Simulation summary

Crystal & Symmetry & System & experiment & Functional & Remark & Result \\
\hline
Fr$_{2}$TeS$_{2}$ & Cmc2$_{1}$ & - & - & r2SCAN+rVV10 & - & hole effective mass along [100] 3.1 m_e; m$_{h}$* along c 3.2 m_e; hole effective mass along the b axis 6.5 m_e \\
CsSrPS$_{4}$ & P2$_{1}$/m & - & - & r2SCAN+rVV10 & - & formation energy relative to the convex hull 0.0 meV per atom; cohesive energy 4.07 eV/atom; ρ$_{calc}$ 3.25 g/cm^3 \\
MoFe$_{3}$ & Fm$\bar{3}$m & - & - & DFT-r2SCAN & - & C$_{11}$ 307 GPa; C$_{12}$ 148 GPa; C$_{44}$ 103 GPa \\
Heusler Ni$_{2}$TiAl & - & (110) face & - & RPBE & - & RPBE-calculated hydrogen adsorption energy ΔE_H* -0.60 eV; RPBE-calculated nitrogen adsorption energy ΔE_N* -1.56 eV; ΔE_H* − ΔE_N* (RPBE) 0.95 eV \\
dimorphite (As4S3) & Pnma & - & - & DFT (LDA) & - & elastic constant C$_{33}$ 22.3 GPa; elastic constant C$_{44}$ 10.7 GPa; elastic constant C$_{66}$ 9.7 GPa \\
KIrV$_{2}$O$_{8}$ & C2/m & - & - & DFT-r2SCAN & - & Drude plasma frequency 1.07 eV; root-mean-square Fermi velocity 2.07 ×10⁵ m/s; figure of merit ρ$_{0λ}$ 92.4 ×10⁻¹⁶ Ω m²; lowest plasma frequency ω$_{p}$ 0.11 eV; ω$_{p}$,max 1.33 eV; ρ$_{0λ}$ along the best axis 59.2 ×10⁻¹⁶ Ω m² \\
CaAl$_{3}$ & P6$_{3}$/mmc & - & - & DFT-r2SCAN & - & ρ$_{calc}$ 2.47 g/cm^3; energy relative to the most stable decomposition products 12 meV per atom; cohesive energy 3.47 eV/atom; density of states at the Fermi level 0.42 per eV per atom \\
AgSc$_{2}$S$_{4}$ & Fd$\bar{3}$m & - & - & DFT-r2SCAN & - & bulk elastic modulus 72 GPa \\
Rb$_{2}$PdBr$_{2}$Cl$_{2}$ & Cmmm & - & - & r2SCAN+rVV10 shifted to the HSE06 gap & - & long-wavelength refractive index 1.77; electronic part of the relative permittivity (ε$_{el}$) 3.12; n(589 nm) 1.82; double refraction at long wavelengths 0.257; birefringence at 589 nm 0.316; direct-transition absorption onset at α = 1 × 10⁴ cm⁻¹ 3.75 eV \\
V$_{2}$Ir$_{3}$Pt & Cmmm & - & - & DFT-r2SCAN & - & calculated band gap including spin-orbit coupling 0.00 eV \\
SrCaAuSb & F$\bar{4}$3m & - & - & vdW-DF-C09 & - & atomic volume 27.4 A^3/atom \\
stannite Ag$_{2}$CdGeSe$_{4}$ & - & cobalt-for-germanium substitution & - & r2SCAN+rVV10 with HSE06 band edges & - & (+/0) level relative to the valence band maximum 0.15 eV; (+/0) level's depth below the conduction band minimum 0.72 eV; (0/−) level relative to the valence band maximum 0.51 eV; (0/−) level's depth below the conduction band minimum 0.37 eV \\
SiP2O7 & P21/c & - & - & DFT-r2SCAN & - & C$_{44}$ 115 GPa; C$_{55}$ 156 GPa; C$_{66}$ 123 GPa; C$_{15}$ -14.4 GPa; C$_{25}$ -22.3 GPa; C$_{35}$ -31.7 GPa \\
Cu3Au-type CrPt$_{3}$ & - & structure relaxed at the r²SCAN level & - & RPA & - & E$_{coh}$ 5.42 eV/atom \\
Fe$_{5}$Rh$_{6}$Ge & P2/m & - & - & DFT-r2SCAN & - & mean atoms-in-molecules (AIM) charge on Fe 0.68 e; mean atoms-in-molecules (AIM) charge on Rh -0.63 e; mean atoms-in-molecules (AIM) charge on Ge 0.37 e \\
CdSiCl$_{6}$ & R$\bar{3}$ & - & - & DFT-HSE06 & - & calculated energy gap 3.64 eV \\
BaLaCuTe$_{3}$ & Pnma & - & - & r2SCAN+rVV10 & - & lattice thermal conductivity along the most conductive direction at 300 K (BTE, r2SCAN) 1.77 W m-1 K-1 \\
Zn$_{3}$S$_{2}$Se & R3m & +3% isotropic strain within the (0001) plane & - & Stillinger-Weber (force field) & - & energy difference ΔE with respect to the unstrained lattice 15.38 meV per atom; average in-plane stress (tensile positive) 3.933 GPa \\
ZnV2O6 & Amm2 & +2% biaxial strain in the (001) plane & unstrained ZnV2O6 (C2): volume = 11.07 Å³/atom (diffraction) & DFT-PBEsol & - & atomic volume 15.1 A^3/atom \\
lanthanum hafnium oxide & C2/m & - & - & DFT-r2SCAN & - & VRH shear modulus G 25.17 GPa; VRH-averaged elastic modulus E 70.13 GPa; VRH Poisson's ratio 0.393; longitudinal wave speed c$_{L}$ in a polycrystal 4.766 km/s; transverse acoustic velocity v$_{T}$ in polycrystalline form 2.002 km/s \\
La$_{2}$Pd$_{4}$BiSb$_{3}$ & P$\bar{4}$m2 & - & - & DFT-r2SCAN & - & ρ$_{calc}$ 9.05 g/cm^3 \\
Cu2ZrTeSeS & C2/m & - & - & DFT-r2SCAN & - & electronic density of states N(E$_{F}$) with SO coupling 0.05 per eV per atom \\
TlBa$_{5}$I$_{4}$ & I4/m & - & - & r2SCAN+rVV10 & - & product of resistivity and electron mean free path along the least favourable axis 74.0 ×10⁻¹⁶ Ω m² \\
NiTa8C4S8 & R-3m & - & - & DFT-r2SCAN & - & maximum local magnetic moment 1.21 Bohr magnetons; volume magnetization μ$_{0M}$ 0.06 T; absolute DOS spin polarization at E$_{F}$ 5 %; lowest energy among non-FM spin configurations, referenced to FM 7 meV per magnetic atom \\
Gd$_{4}$Ni$_{13}$C$_{4}$ & Cmmm & - & - & DFT-r2SCAN & - & Fermi-level DOS projected onto Gd 5d orbitals (per eV per Gd atom) 0.21; Fermi-level DOS projected onto Gd 4f orbitals (per eV per Gd atom) 0.014; Fermi-level DOS projected onto Ni 3d orbitals (per eV per Ni atom) 0.43; Fermi-level DOS projected onto C 2p orbitals (per eV per C atom) 0.20 \\
BaSr$_{3}$Zr$_{4}$Se$_{12}$ & Pm & - & - & r2SCAN+rVV10 & - & C$_{44}$ 32.1 GPa; C$_{55}$ 26.8 GPa; C$_{66}$ 43.5 GPa; C$_{15}$ -0.2 GPa; C$_{25}$ 0.5 GPa; C$_{35}$ -0.3 GPa \\
CaBi4O9 & P2/c & holes & - & r2SCAN + spin-orbit coupling & The undoped crystal's own electrons and holes change the coefficient by 10 μV/K or more up to 10¹⁸ per cm³ at 900 K, and the second set's often at heavier doping and lower temperature too. Those values hang on the gap, and on giving electrons and holes the same relaxation time. r2SCAN usually makes a gap too narrow. HSE06 gives these bands a gap of 2.13 eV & thermoelectric power (TEP) at 300 K with doping of 1e+18 per cubic centimetre 658 uV/K; thermoelectric power (TEP) at 300 K with doping of 1e+19 per cubic centimetre 460 uV/K; thermoelectric power (TEP) at 300 K with doping of 1e+20 per cubic centimetre 268 uV/K; thermoelectric power (TEP) at 300 K with doping of 1e+21 per cubic centimetre 98 uV/K \\
BaPbCl$_{4}$ & P4/mmm & - & - & GAM & - & lowest zone-center optical phonon frequency (negative if imaginary) 18.27 cm-1; one-third of the trace of the high-frequency dielectric tensor 3.433; static refractive index n(0) averaged over directions 1.853; signed birefringence (n$_{ε}$ − n$_{ω}$) -0.037 \\
Bi$_{2}$Sn$_{2}$Te$_{5}$ & P$\bar{3}$m1 & - & - & r2SCAN and r2SCAN+rVV10 & - & electronic part of the relative permittivity (ε$_{el}$) 33.2; ε$_{ion}$ 169; index of refraction 5.76; birefringence δ 0.970; normal-incidence reflectance below the band gap 0.496; electronic polarizability volume 65.9 Å³ per formula unit \\
Y$_{2}$Fe$_{2}$Si$_{2}$C & C2/m & - & - & DFT-r2SCAN & - & bulk elastic modulus 108 GPa \\
BaMg$_{6}$In$_{6}$ & Immm & - & - & DFT-r2SCAN & - & main component V$_{zz}$ of the EFG tensor at Ba -2.57 ×10²¹ V/m²; EFG asymmetry (Ba) 0.43; magnitude of e²qQ/h at the Ba site 14.7 MHz; highest-frequency Ba NQR line 7.57 MHz \\
Mg5InAl & C2/c & - & - & DFT-r2SCAN & - & heat of formation 0.02 eV/atom \\